Calculated properties

crystal; space group; observed; theory; average volume per atom [Å3/atom]
β-Li3N; P63/mmc; Li3N (P6/mmm): volume 11.36 Å³/atom (diffraction); PBE; 9